DFT results

r2SCAN gives ScCo2Sn [Fm-3m] a largest spin moment within a sphere of 1.31 μB. In experiments on ScCo2Sn (Fm-3m), the ordered moment is 0.55 μB (for Co, magnetization at 5 K).

LDA predicts that Rb2MoOCl5 [No. 107] (under biaxial strain of +1% in the (110) plane) has a computed band gap of 0.28 eV.

SevenNet-l3i5 (machine-learned potential) gives LiLa2C3O9F [No. 187] an energy of formation of -2.39 eV per atom.

r2SCAN gives Ag2AuSiS4 [I-42m] a shear modulus of 16.8 GPa, a Young's modulus of 46.7 GPa, a Poisson ratio of 0.39, a density of 5.49 g/cm³, a hydrostatic bulk modulus of 69.0 GPa and a universal anisotropy index of 0.83.

r2SCAN gives YSc [Pnma] a nearest neighbours (Y–Sc) of 3.39 Å.

r2SCAN with HSE06 band edges gives V_Ge in yavapaiite-type BaGe(PO4)2 [No. 12] a transition level above valence band (-3/-4) of 4.29 eV and a transition level below conduction band (-3/-4) of 2.25 eV.

HSE06 gives MnTi4S8 [C2/m] a computed band gap of 0.00 eV.

r2SCAN gives ZrVCo [No. 74] a quadrupole coupling size (V) of 1.34 MHz, a highest NQR line (V) of 0.273 MHz, a field gradient Vzz (Co) of -1.53 ×10²¹ V/m², a field gradient's asymmetry (Co) of 0.17, a quadrupole coupling size (Co) of 15.5 MHz and a highest NQR line (Co) of 3.31 MHz.

PBEsol gives NbIrCo [No. 194] (4 GPa) a lowest optical phonon at the zone centre (negative if imaginary) of 112.8 cm⁻¹.

HSE06 predicts that Ca_Hf-Sn_Hf in baddeleyite-type hafnium dioxide (remark: the host may rearrange around Ca_Hf–Sn_Hf(0)) has a net spin moment (charge 0) of 0 μB.

r2SCAN+rVV10 predicts that C26H28CoN6O8 [No. 2] has a mean electron mass of 14.00 electron masses.

r2SCAN+rVV10 predicts that Sc5SiTe5 [C2/m] has a reflectance (450 nm) of 40 %, a reflectance (550 nm) of 39 %, a reflectance (633 nm) of 38 % and a reflectance (650 nm) of 37 %.